Zr3GeO (Cmcm) | r²SCAN | root-mean-square displacement of Zr along one axis at 298 K 0.063 Å | root-mean-square displacement of Ge along one axis at 298 K 0.067 Å | root-mean-square displacement of O along one axis at 298 K 0.074 Å
Li3MnFeO6 (C2, monoclinic) | HSE06 | calculated band gap 2.70 eV
(Si0.75Zr0.25)O2 glass | r2SCAN+rVV10 (remark: a learned potential made the glass) | harmonic heat capacity at 500 K 0.796 J g⁻¹ K⁻¹ | harmonic heat capacity at 600 K 0.843 J g⁻¹ K⁻¹
F-43m BeTe(110) on R-3m RbDyO2(10-11) | r2SCAN+rVV10 | W_sep 1.06 J m-2 | minimum distance across the interface d_min 1.49 Å | interface dipole Δ 3.22 eV
K2MgH4 (I4/mmm, tetragonal) | HSE06 | calculated Eg^dir 4.92 eV | calculated Eg (with SOC) 4.51 eV
(2 0 -1)-oriented NiCr2S4 surface (C2/m, monoclinic), outermost layer S, subsurface Cr, from the bulk band edges | HSE06 | conduction band minimum below the vacuum level 4.68 eV
Pnma BaH2(100) on R-3m NaErS2(10-14) | r2SCAN+rVV10 | W_sep 1.14 J m-2 | minimum distance across the interface d_min 2.14 Å | interface dipole Δ -0.209 eV
MgTi2S4 (C2/m, monoclinic) | r²SCAN | g(EF) 0.25 per eV per atom
CuNiAsS2 (Cmc21) | r²SCAN | real relative permittivity (n² − k²) at 633 nm 2.8 | ε″(633 nm) 16
NiPd2Co (I4/mmm, tetragonal) | r²SCAN (remark: doubtful: it relaxed to a cell whose proportions differ from the given one's by over 8%) | average DOS within approximately ±0.2 eV of the Fermi level 0.861 states/eV per atom | average vF 3.380 10⁵ m/s | electron spin polarization in an energy window around EF -71.63 % | Hill-averaged shear modulus GH 65.05 GPa | E_VRH 174.5 GPa | single-crystal elastic constant C11 263.1 GPa
AuGeSiP3 (Cm, monoclinic) | r²SCAN | bulk modulus B 94 GPa
La5AuS4 (C2/m, monoclinic) | r2SCAN+rVV10 | CIELAB lightness 63 | CIELAB a* 20 | CIE 1976 b* coordinate 27 | chroma C* 33
K3P (tripotassium phosphide) (P63/mmc, hexagonal) | r2SCAN and r2SCAN+rVV10 | static εr 11.8
GeAsSe (Pnna), interstitial H | DD-RSH-CAM | trap level Et − Ev (+/−) 1.88 eV | trap depth Ec − Et (+/−) 0.68 eV
Zr4GeSi (I422, tetragonal), under biaxial strain of -3% in the (100) plane | MACE-MPA-0 (machine-learned potential) | lowest zone-center optical phonon frequency (negative if imaginary) 110.2 cm-1
BaPd2AsBi (Fmmm, orthorhombic) | PBEsol (remark: doubtful: it relaxed to a cell whose proportions differ from the given one's by over 8%) | volume 23.1 Å³ per atom
Ti2HfSn (Cmcm, orthorhombic) | PET-OMat-S (machine-learned potential) | ΔEf -0.30 eV/atom
Ca5PtGa2 (I4/mcm, tetragonal) | r²SCAN | unscreened Drude plasma energy 2.49 eV | lowest of the three principal unscreened plasma energies 2.14 eV | lowest plasmon frequency 10.98 eV | −ε1/ε2 at 633 nm 0.36 | fraction of incident sunlight absorbed by an opaque specimen 40 % | luminous transmittance of a 10 nm thick film 37 %
Mn2Mo3Pt2Ni3 (P4/mmm, tetragonal), fixed Mn2Fe3Pt2Ni3 cell | r²SCAN (remark: doubtful) | bulk modulus B 292 GPa
Ba2PtPdGe4 (Amm2) | MS-B86bl | average DOS within approximately ±0.2 eV of the Fermi level 0.349 states/eV per atom
Sc4S3 (Cmmm, orthorhombic) | r²SCAN | transition temperature Tc calculated with μ* set to 0.10 0.44 K | transition temperature Tc calculated with μ* set to 0.16 0.00 K
Ni3Zn2Ga (P4/mmm, tetragonal) | r²SCAN | Ni 3d partial density of states at the Fermi level per eV per Ni atom 0.56 | Zn 3d partial density of states at the Fermi level per eV per Zn atom 0.010 | Ga 4s partial density of states at the Fermi level per eV per Ga atom 0.036 | Ga 4p partial density of states at the Fermi level per eV per Ga atom 0.30
ZrCuGe (P4/nmm, tetragonal) | OFR2 | average DOS within approximately ±0.2 eV of the Fermi level 0.393 states/eV per atom
TiNbAlC (P-6m2, hexagonal) | r²SCAN | bulk modulus B 169 GPa [experiment: TiNbAlC (alloy, P63/mmc): bulk modulus 183 GPa (synchrotron XRD in diamond anvil cell)]
Sr4CuFe3O12 (Im-3m, cubic) | r2SCAN+U | electric field gradient asymmetry η at the iron nucleus 0.00
Cu3Au-type VIr3, +3% uniaxial deformation along [001] | optB88-vdW | volume 14.3 Å³ per atom [experiment: unstrained VIr3 (Pm-3m): volume 13.85 Å³/atom (diffraction)]
Sc3TiN4 (P2/c, monoclinic), fixed Sc3CrN4 cell | r²SCAN | average DOS within approximately ±0.4 eV of the Fermi level 0.213 states/eV per atom
HfTiS2Se2 (C2/m, monoclinic), 2D slab, 1 ML | rVV10 | cleavage energy Ecl 0.40 J m-2
(0 0 1)-oriented Fe6SnSi surface (P4/mmm, tetragonal), outermost layer FeSn, subsurface 2 Fe | r²SCAN | WF 4.47 eV
Ca2Cu3AgAl4 (P-4m2, tetragonal) | r²SCAN | bulk modulus B 76 GPa
huntite-type YSc3(BO3)4 | r²SCAN (remark: has imaginary modes) | largest imaginary phonon frequency -42 cm-1 | maximum phonon frequency 1420 cm-1 | ωLO,max at Γ 1420 cm-1
4H-carborundum, Mn in an interstitial position | r2SCAN with HSE06 band edges (remark: further charges may be stable) | trap level Et − Ev (2+/+) 0.99 eV | trap depth Ec − Et (2+/+) 2.15 eV | trap level Et − Ev (+/0) 2.49 eV | donor ionization energy (+/0) 0.65 eV | acceptor ionization energy (0/−) 2.60 eV | trap depth Ec − Et (0/−) 0.54 eV